Simulation summary

Task: estimate the PBEsol+DMFT result for Pd5Al (P4/mmm).
Answer: Sommerfeld parameter γ 11.442 mJ/(mol K²)

As measured, NbCo2 (MgCu2 type, Fd-3m) has a Sommerfeld coefficient of 18.9 mJ/(mol K²).
Task: estimate the PBEsol+DMFT result for NbCo2 (Immm).
Answer: Sommerfeld parameter γ 22.815 mJ/(mol K²)

Q: What does PBEsol+DMFT give for Ta₇Ti (P4/mmm, tetragonal) (-1% uniaxial strain along [001])?
A: The Sommerfeld parameter γ is 30.520 mJ/(mol K²).

Task: estimate the PBEsol+DMFT result for ZnCo₂Zr (Fm3̄m, cubic).
Answer: Sommerfeld parameter γ 3.136 mJ/(mol K²)

Task: estimate the PBEsol+DMFT result for AgMoP2S6 (P2/c).
Answer: Sommerfeld parameter γ 6.13 mJ/(mol K²)

Task: estimate the PBEsol+DMFT result for CuCoY₂ (P4/mmm, tetragonal) (remark: not the ground state).
Answer: Sommerfeld parameter γ 16.644 mJ/(mol K²)

Measurements on RuSr2O4 (I4/mmm) find a Sommerfeld coefficient of 38.01 mJ/(mol K²) (K2NiF4 type).
Task: estimate the PBEsol+DMFT result for K2NiF4-type RuSr₂O₄.
Answer: Sommerfeld parameter γ 18.522 mJ/(mol K²)

Q: What does PBEsol+DMFT give for Tl₂Cu₂CaBa₂O₈ (I4/mmm, tetragonal) (+0.8% uniaxial strain along [100])?
A: The Sommerfeld parameter γ is 5.00 mJ/(mol K²).

Task: estimate the PBEsol+DMFT result for CoCr₂Ge (F4̄3m, cubic).
Answer: Sommerfeld parameter γ 32.872 mJ/(mol K²)

Experimentally, Cr2B (Fddd) has a Sommerfeld coefficient of 11.1 mJ/(mol K²) (from 2 to 10 K, from the heat capacity, on a polycrystal).
Task: estimate the PBEsol+DMFT result for Cr₂B (I4/mcm, tetragonal).
Answer: Sommerfeld parameter γ 8.241 mJ/(mol K²)

Q: What does PBEsol+DMFT give for Al₂Ir₂FeMnNb₂ (P4̄m2, tetragonal)?
A: The Sommerfeld parameter γ is 35.024 mJ/(mol K²).

Q: What does PBEsol+DMFT give for PtVSSe₃ (P3m1, trigonal)?
A: The Sommerfeld parameter γ is 48.084 mJ/(mol K²).

Task: estimate the PBEsol+DMFT result for the (110) surface of PdNi3 (P4/mmm) (7.3 Å film).
Answer: Sommerfeld parameter γ 148.44 mJ/(mol K²)

In experiments on FeSi (cubic, P213), the Sommerfeld coefficient is 5.1 mJ/(mol K²) (linear term below 0.1 K, from defect-induced carriers).
Task: estimate the PBEsol+DMFT result for FeSi (Pm3̄m, cubic).
Answer: Sommerfeld parameter γ 1.972 mJ/(mol K²)

Task: estimate the PBEsol+DMFT result for Zr₂Ti (I4/mmm, tetragonal) (on the lattice of HfZr2).
Answer: Sommerfeld parameter γ 17.091 mJ/(mol K²)

Task: estimate the PBEsol+DMFT result for AuNb (Pmma, orthorhombic).
Answer: Sommerfeld parameter γ 3.804 mJ/(mol K²)

Task: estimate the PBEsol+DMFT result for AlRuCo₇Ta₃ (P3m1, trigonal).
Answer: Sommerfeld parameter γ 68.92 mJ/(mol K²)

Task: estimate the PBEsol+DMFT result for PtNiCuAl (Pmmm).
Answer: Sommerfeld parameter γ 2.872 mJ/(mol K²)

Task: estimate the PBEsol+DMFT result for Al₂Co₄RuSi₃ (Amm2, orthorhombic).
Answer: Sommerfeld parameter γ 37.87 mJ/(mol K²)

Q: What does PBEsol+DMFT give for β-NbH?
A: The Sommerfeld parameter γ is 1.378 mJ/(mol K²).

Q: What does PBEsol+DMFT give for Al₄CoFe₃Mn₄ (I4mm, tetragonal)?
A: The Sommerfeld parameter γ is 157.0 mJ/(mol K²).

Task: estimate the PBEsol+DMFT result for Pd₃RuGe₂Si₂ (P4mm, tetragonal) (+0.75% biaxial strain in the (001) plane).
Answer: Sommerfeld parameter γ 18.440 mJ/(mol K²)

Task: estimate the PBEsol+DMFT result for Ti2PdNi3Al2 (P3m1) (-1% uniaxial strain along [1-100]).
Answer: Sommerfeld parameter γ 17.928 mJ/(mol K²)

Task: estimate the PBEsol+DMFT result for Zn₂RuY₃ (P4/mmm, tetragonal).
Answer: Sommerfeld parameter γ 11.892 mJ/(mol K²)

Task: estimate the PBEsol+DMFT result for Nb3Zn2 (I4/mmm).
Answer: Sommerfeld parameter γ 10.335 mJ/(mol K²)

Q: What does PBEsol+DMFT give for the (0 1 0) surface plane of ordered Zr₀.₅Ti₀.₅PtSi (Pmc2₁, orthorhombic) (7.4 Å film)?
A: The Sommerfeld parameter γ is 7.680 mJ/(mol K²).

Task: estimate the PBEsol+DMFT result for Ti4WCo5 (P4/mmm).
Answer: Sommerfeld parameter γ 34.27 mJ/(mol K²)

Q: What does PBEsol+DMFT give for LaPd4Ag (F-43m)?
A: The Sommerfeld parameter γ is 17.964 mJ/(mol K²).

Task: estimate the PBEsol+DMFT result for Al₄Co₄Rh₂Ru₂TiTa₃ (Fmm2, orthorhombic).
Answer: Sommerfeld parameter γ 67.15 mJ/(mol K²)

Task: estimate the PBEsol+DMFT result for TiAl2 (Cmmm) (-2% biaxial strain in the (100) plane).
Answer: Sommerfeld parameter γ 3.504 mJ/(mol K²)

Task: estimate the PBEsol+DMFT result for the (1 0 0) surface plane of FeLaSi₂ (Cmcm, orthorhombic) (6.2 Å film).
Answer: Sommerfeld parameter γ 25.736 mJ/(mol K²)

Task: estimate the PBEsol+DMFT result for ZnPt₄Cr (P4/mmm, tetragonal) (remark: not the ground state).
Answer: Sommerfeld parameter γ 22.866 mJ/(mol K²)